First-principles data

Task: estimate the PBE0 result for Sr incorporated on the Zr sublattice in monoclinic ZrO$_{2}$.
Answer: metastable (-1/-2) thermodynamic transition level above the valence band edge 1.43 eV

Q: What does DFT-r2SCAN give for monoclinic Ag$_{8}$Au$_{2}$Sn [C2/m]?
A: The plasma frequency is 6.51 eV, the rms band velocity at the Fermi level is 10.3 ×10⁵ m/s, the figure of merit ρ$_{0λ}$ is 12.5 ×10⁻¹⁶ Ω m², the lowest plasma frequency ω$_{p}$ is 6.14 eV, the Drude plasma energy (maximum over directions) is 6.94 eV and the ρ × λ (best axis) is 11.3 ×10⁻¹⁶ Ω m².

Q: What does WC give for rhombohedral SrLa$_{2}$SnO$_{6}$ [R-3]?
A: The lowest zone-centre optic mode frequency (negative when imaginary) is 121.3 1/cm.

Task: estimate the DFT-r2SCAN result for Ti3Se [Cmcm].
Answer: electron–phonon coupling constant λ 0.46, partial λ of the lowest three phonon branches relative to λ$_{tot}$ 26 %, superconducting transition temperature 0.94 K, anisotropic T$_{c}$ 1.1 K, McMillan T$_{c}$ 1.1 K and Allen-Dynes superconducting critical temperature 1.1 K

Task: estimate the AM05 result for monoclinic BaAs$_{3}$ [C2/m] (-1% uniaxial strain along [001]).
Answer: cell volume per atom 27 Å³/atom

Task: estimate the DFT-r2SCAN result for Ge incorporated on the Si sublattice in A15 W$_{3}$Si [Pm-3n] (25% Ge).
Answer: a-axis lattice constant 4.925 Å, average distance from the impurity site to the 12 nearest atoms 2.772 Å and per-atom volume change ΔV/V$_{0}$ 0.725 %

Task: estimate the r2SCAN with HSE06 band edges result for a MgIn contact to InGaAs$_{2}$(001) (remark: this method failed its lab check).
Answer: n-type Schottky barrier height -0.53 eV and p-type Schottky barrier height 1.05 eV

Q: What does DFT-r2SCAN give for UMn2 [Fd-3m]?
A: The U 6d PDOS per atom integrated over occupied states is 3.2, the E$_{F}$-referenced center of mass of the occupied U 6d partial DOS is -2.49 eV, the U 5f PDOS per atom integrated over occupied states is 3.0, the E$_{F}$-referenced center of mass of the occupied U 5f partial DOS is -0.80 eV, the Mn 3d PDOS per atom integrated over occupied states is 5.7 and the E$_{F}$-referenced center of mass of the occupied Mn 3d partial DOS is -2.22 eV.

Q: What does DFT-r2SCAN give for tetragonal Ca$_{2}$Ni$_{3}$P$_{4}$ [P-4m2]?
A: The Ca 3d partial density of states at the Fermi level per eV per Ca atom is 0.21, the Ni 3d partial density of states at the Fermi level per eV per Ni atom is 0.63 and the P 3p partial density of states at the Fermi level per eV per P atom is 0.33.

Q: What does r2SCAN+U give for monoclinic Sr$_{2}$CoScO$_{6}$ [C2/m]?
A: The 400–700 nm absorption cross section per volume of a sphere in water in the small-particle limit is 15 μm²/μm³ and the 700–1350 nm absorption cross section per volume of a sphere in water in the small-particle limit is 5.8 μm²/μm³.

Q: What does DFT-r2SCAN give for MgHfPdAg [F-43m]?
A: The average Bader charge of Mg is 1.57 e, the average Bader charge of Hf is 1.61 e, the average Bader charge of Pd is -1.82 e and the average Bader charge of Ag is -1.36 e.

Q: What does HSE06+SOC give for orthorhombic TaRhSi [Pnma]?
A: The σ/τ at zero doping and T = 300 K is 60 ×10¹⁸ per Ω m s, the σ/τ at zero doping and T = 600 K is 62 ×10¹⁸ per Ω m s and the σ/τ at zero doping and T = 900 K is 64 ×10¹⁸ per Ω m s.

Q: What does r2SCAN+rVV10 give for rhombohedral AgZr$_{4}$Se$_{8}$ [R-3m]?
A: The bare Drude plasma energy is 2.22 eV, the unscreened plasma energy (minimum over polarisation directions) is 0.91 eV, the lowest bulk plasmon energy is 0.80 eV, the energy width of the transparent range above the plasmon is 0.58 eV, the solar absorptance of an opaque sample is 67 % and the visible light transmittance of a 10 nm film is 40 %.

Q: What does DFT-HSE06 give for W incorporated on the Nb site in non-crystalline Nb–O (28.6 at.% Nb and 71.4 at.% O) (mean over sites) (remark: this method failed its lab check; a learned potential made the glass; the carrier often lies away from the defect)?
A: The acceptor ionization energy (0/-1) is 4.01 eV, the (0/-1) thermodynamic transition level below the conduction band edge is 0.30 eV, the (-1/-2) thermodynamic transition level above the valence band edge is 3.92 eV, the (-1/-2) thermodynamic transition level below the conduction band edge is 0.39 eV, the (+1/-1) thermodynamic transition level above the valence band edge is 3.95 eV and the (+1/-1) thermodynamic transition level below the conduction band edge is 0.37 eV.

Task: estimate the DFT-r2SCAN result for In and Ti on each other's sites in Ti2Co2In [Cmmm] (charge: 0).
Answer: formation energy of a close antisite pair 1.67 eV

Q: What does DFT-r2SCAN give for RhPtGe2 [Pmn21]?
A: The L* is 77, the a* is -2, the CIELAB b* is -1 and the C* is 2.

Task: estimate the DFT-PBEsol result for tetragonal Sc$_{2}$AgGa [P4/mmm].
Answer: cell volume per atom 19 Å³/atom

Task: estimate the r2SCAN+U result for orthorhombic MnPdO$_{4}$ [Fdd2].
Answer: net magnetization 0.0 μ_B/atom

Q: What does RPA+ on HSE06's orbitals give for interstitial Co (Co$_\text{i}$) diffusion in zinc-blende GaP (singly positive, unpaired electrons: 2)?
A: The migration energy barrier for 3D percolation is 0.67 eV.

Q: What does PBE0 give for a complex of Sr incorporated on the Hf sublattice and Ca incorporated on the Hf sublattice in monoclinic HfO$_{2}$ [P2$_{1}$/c] (remark: the host may rearrange around Ca_Hf–Sr_Hf(-1); the host may rearrange around Ca_Hf–Sr_Hf(-2))?
A: The (-1/-2) thermodynamic transition level above the valence band edge is 1.44 eV.

Task: estimate the DFT-r2SCAN result for Ta7MoN8 [P-62m].
Answer: cell volume per atom 11 Å³/atom

Q: What does PET-OMat-S+D3(BJ) (machine-learned potential) give for ZnSe [C2]?
A: The cell volume per atom is 20 Å³/atom.
In the lab, ZnSe (F-43m) shows a volume of 22.76 Å³/atom (diffraction).

Q: What does DFT-r2SCAN give for Ir3Zn [Imm2]?
A: The Ir 5d partial density of states at the Fermi level per eV per Ir atom is 0.51 and the Zn 3d partial density of states at the Fermi level per eV per Zn atom is 0.009.

Q: What does r2SCAN with HSE06 band edges give for O incorporated on the N sublattice in wurtzite-derived Mg$_{2}$SbN$_{3}$ (site 8b at 0.16 0.17 0.39, in equilibrium with the phases into which the crystal would decompose) (remark: further charges may be stable)?
A: The formation energy at the VBM for charge state -1 is 4.68 eV.